Computed values

| compound | symmetry | system | method | remark | result | experiment |
|---|---|---|---|---|---|---|
| monoclinic La6Ge3TeS2 | C2/m | - | r²SCAN+rVV10 | - | energy above hull 49 meV/atom; cohesive energy 5.47 eV/atom; states at Fermi level 0.16 per eV per atom; unenhanced Sommerfeld coefficient 4.6 mJ/(mol K²); density 5.79 g/cm³; formation energy with spin-orbit coupling -1.622 eV/atom | - |
| rhombohedral gold trifluoride (AuF3) | R-3c | - | r2SCAN | - | isochoric heat capacity (50 K) 26.8 J/(mol K); isochoric heat capacity (100 K) 55.6 J/(mol K); isochoric heat capacity (200 K) 80.4 J/(mol K); isochoric heat capacity (298 K) 89.6 J/(mol K); isochoric heat capacity (600 K) 96.8 J/(mol K); isochoric heat capacity (1000 K) 98.8 J/(mol K) | AuF3 (P6122): heat capacity 21.82 cal/(mol K) (298 K) |
| hexagonal calcia (CaO) | P6_3/mmc | - | r2SCAN | - | lowest optical phonon at the zone centre (negative if imaginary) 203.8 cm⁻¹; mean linear thermal expansion coefficient at 300 K 8.630 10⁻⁶/K; thermal expansion coefficient across the c axis at 300 K 7.271 10⁻⁶/K; thermal expansion coefficient along the c axis at 300 K 11.35 10⁻⁶/K; mean Grüneisen parameter at 300 K 1.166; heat capacity at constant pressure at 300 K 41.74 J/(mol K) | CaO (Fm-3m): linear thermal expansion coefficient 13 10⁻⁶/K (mean value up to 1200 C), linear thermal expansion coefficient 14 10⁻⁶/K (ceramic, 298 to 1073 K, 96.3% dense), Grüneisen parameter 1.19, heat capacity 42 J/(mol K) (298.15 K, evaluated compilation); CaO (NaCl type, Fm-3m): linear thermal expansion coefficient 12.9 10⁻⁶/K |
| orthorhombic Cs3RbCl4 | Cmmm | - | r²SCAN+rVV10 | - | vibrational entropy (50 K) 92.8 J/(mol K); vibrational entropy (100 K) 197.6 J/(mol K); vibrational entropy (200 K) 325.6 J/(mol K); vibrational entropy (298 K) 403.2 J/(mol K); vibrational entropy (600 K) 541.6 J/(mol K); vibrational entropy (1000 K) 643.2 J/(mol K) | - |
| tetragonal CaNi2Al9 | I4_1/amd | - | r2SCAN | - | energy above hull 33 meV/atom; cohesive energy 3.98 eV/atom; states at Fermi level 0.32 per eV per atom; unenhanced Sommerfeld coefficient 9.0 mJ/(mol K²); density 3.47 g/cm³ | - |
| tetragonal SrZnGa2Al | I-4m2 | - | r2SCAN | - | energy above hull 0.0 meV/atom; cohesive energy 2.95 eV/atom; states at Fermi level 0.23 per eV per atom; unenhanced Sommerfeld coefficient 2.75 mJ/(mol K²); density 5.20 g/cm³ | - |
| tetragonal La2Ir3ZnAl4 | P-4m2 | - | r2SCAN | - | energy above hull 69 meV/atom; cohesive energy 5.30 eV/atom; states at Fermi level 0.71 per eV per atom; unenhanced Sommerfeld coefficient 16.8 mJ/(mol K²); density 8.93 g/cm³; formation energy with spin-orbit coupling -0.791 eV/atom | - |
| Rh5Pt4 | I4/mmm | - | PBEsol+DMFT | - | electronic heat capacity coefficient γ 43.614 mJ/(mol K²) | - |
| monoclinic Y4GePTe2 | P2/m | - | r²SCAN+rVV10 | - | energy above hull 3 meV/atom; cohesive energy 5.38 eV/atom; states at Fermi level 0.27 per eV per atom; unenhanced Sommerfeld coefficient 5.12 mJ/(mol K²); density 5.59 g/cm³; formation energy with spin-orbit coupling -1.631 eV/atom | - |
| monoclinic Y6SbAs3Se2 | C2/m | - | r²SCAN+rVV10 | - | energy above hull 15 meV/atom; cohesive energy 5.50 eV/atom; states at Fermi level 0.29 per eV per atom; unenhanced Sommerfeld coefficient 8.0 mJ/(mol K²); density 5.73 g/cm³; formation energy with spin-orbit coupling -1.876 eV/atom | - |
| orthorhombic ScRu3Ga2 | Cmmm | - | r2SCAN | - | energy above hull 7 meV/atom; cohesive energy 5.25 eV/atom; states at Fermi level 0.70 per eV per atom; unenhanced Sommerfeld coefficient 9.90 mJ/(mol K²); density 9.35 g/cm³ | - |
| orthorhombic TiGaSi | Cmcm | at p = 12 GPa | PBEsol+DMFT | - | electronic heat capacity coefficient γ 3.885 mJ/(mol K²) | - |
| cubic perovskite BaNbO3 | Pm-3m | - | r2SCAN | - | vibrational entropy (50 K) 7.5 J/(mol K); vibrational entropy (100 K) 28.0 J/(mol K); vibrational entropy (200 K) 72.0 J/(mol K); vibrational entropy (298 K) 109.0 J/(mol K); vibrational entropy (600 K) 187.0 J/(mol K); vibrational entropy (1000 K) 248.5 J/(mol K) | - |
| orthorhombic Ba4InGa3 | Pmm2 | - | r2SCAN | - | energy above hull 55 meV/atom; cohesive energy 2.84 eV/atom; states at Fermi level 0.82 per eV per atom; unenhanced Sommerfeld coefficient 15.52 mJ/(mol K²); density 4.90 g/cm³ | - |
| non-crystalline Ge34As26Te9Se31 (at.%) | - | - | r²SCAN+rVV10 | a learned potential made the glass | vibrational entropy at 300 K 4.80 k_B per atom; zero-point energy 26.9 meV/atom | - |
| orthorhombic Sr2Pd2Ag | Immm | - | r2SCAN | - | energy above hull 0.0 meV/atom; cohesive energy 3.48 eV/atom; states at Fermi level 0.30 per eV per atom; unenhanced Sommerfeld coefficient 3.55 mJ/(mol K²); density 6.75 g/cm³ | - |
| tetragonal Mg5RhZn | P4/mmm | - | PBEsol+DMFT | - | electronic heat capacity coefficient γ 7.119 mJ/(mol K²) | - |
| orthorhombic Y7Ni2TeSe | Imm2 | - | PBEsol+DMFT | - | electronic heat capacity coefficient γ 20.80 mJ/(mol K²) | - |
| monoclinic Pb2Te3 | C2/c | - | r²SCAN+rVV10 | - | vibrational entropy (50 K) 77.0 J/(mol K); vibrational entropy (100 K) 147.5 J/(mol K); vibrational entropy (200 K) 229.0 J/(mol K); vibrational entropy (298 K) 278.0 J/(mol K); vibrational entropy (600 K) 364.5 J/(mol K); vibrational entropy (1000 K) 428.5 J/(mol K) | - |
| TaH | Cccm | - | PBEsol | - | lowest optical phonon at the zone centre (negative if imaginary) 110.3 cm⁻¹; mean linear thermal expansion coefficient at 300 K 4.953 10⁻⁶/K; mean Grüneisen parameter at 300 K 1.490; heat capacity at constant pressure at 300 K 26.38 J/(mol K); entropy at 298.15 K 38.46 J/(mol K) | - |
| trigonal Cr2AsTe6 | P-31m | - | r²SCAN+rVV10 | - | energy above hull 32 meV/atom; cohesive energy 3.07 eV/atom; states at Fermi level 0.38 per eV per atom; unenhanced Sommerfeld coefficient 8.19 mJ/(mol K²); density 6.61 g/cm³; formation energy with spin-orbit coupling -0.234 eV/atom | - |
| tetragonal Y2VPO8 | I-4m2 | - | PBEsol | - | entropy at 298.15 K 210.8 J/(mol K); long-wavelength refractive index (mean over directions) 1.961; birefringence (extraordinary less ordinary index) 0.179 | - |
| monoclinic CaY3As4 | P2/c | - | r²SCAN+rVV10 | - | energy above hull 60 meV/atom; cohesive energy 5.07 eV/atom; states at Fermi level 0.35 per eV per atom; unenhanced Sommerfeld coefficient 6.72 mJ/(mol K²); density 5.06 g/cm³ | - |
| Sr2CoAuN | P4/mmm | - | r2SCAN | - | energy above hull 35 meV/atom; cohesive energy 3.96 eV/atom; states at Fermi level 0.43 per eV per atom; unenhanced Sommerfeld coefficient 5.10 mJ/(mol K²); density 7.09 g/cm³; formation energy with spin-orbit coupling -0.645 eV/atom | - |
| tetragonal TiPdAu | I4mm | - | PBEsol+DMFT | - | electronic heat capacity coefficient γ 4.050 mJ/(mol K²) | - |
| orthorhombic Ca2InN | Cmcm | element: In | r²SCAN, harmonic | - | ratio of the lowest phonon gap's upper edge to its lower (1 if there is no gap) by r2SCAN 1; zero-point energy by r2SCAN 39.3 meV per atom; vibrational entropy at 298 K by r2SCAN 124.8 J/(mol K); mean frequency of In's vibrations by r2SCAN 77 cm⁻¹; mean force constant of In by r2SCAN 51 N/m; root-mean-square displacement of In along one axis at 0 K by r2SCAN 0.0496 Å | - |
| CaV3O7 | Pnma | - | r²SCAN+U | - | vibrational entropy (50 K) 11 J/(mol K); vibrational entropy (100 K) 44 J/(mol K); vibrational entropy (200 K) 124 J/(mol K); vibrational entropy (298 K) 196 J/(mol K); vibrational entropy (600 K) 355 J/(mol K); vibrational entropy (1000 K) 486 J/(mol K) | - |
| monoclinic CsVBr6 | C2/m | same cell size and shape as CsVCl6 | PBEsol+DMFT | - | electronic heat capacity coefficient γ 1.984 mJ/(mol K²) | - |
| hcp calcium metal (Ca) | - | - | PET-OMAD-S (machine-learned potential) | - | mean linear thermal expansion coefficient at 300 K 20.23 10⁻⁶/K; mean Grüneisen parameter at 300 K 1.091; heat capacity at constant pressure at 300 K 24.81 J/(mol K); entropy at 298.15 K 42.33 J/(mol K) | Ca (Fm-3m): linear thermal expansion coefficient 22.5 10⁻⁶/K (298 K), Grüneisen parameter 1.2; Ca (α, Fm-3m): heat capacity 6.26 cal/(mol K) (298.15 K), standard entropy 9.9 cal/(mol K) (298 K) |
| monoclinic Zr4CoPdP2 | Pm | - | r2SCAN | - | energy above hull 61 meV/atom; cohesive energy 5.80 eV/atom; states at Fermi level 0.59 per eV per atom; unenhanced Sommerfeld coefficient 11.20 mJ/(mol K²); density 7.04 g/cm³ | - |
| trigonal Pd2GaAl2 | P-3m1 | - | r2SCAN | - | energy above hull 33 meV/atom; cohesive energy 4.35 eV/atom; states at Fermi level 0.22 per eV per atom; unenhanced Sommerfeld coefficient 2.60 mJ/(mol K²); density 6.99 g/cm³ | - |
| La5MgIn4 | P4/mmm | - | r2SCAN | - | energy above hull 43 meV/atom; cohesive energy 3.63 eV/atom; states at Fermi level 0.75 per eV per atom; unenhanced Sommerfeld coefficient 17.8 mJ/(mol K²); density 6.27 g/cm³ | - |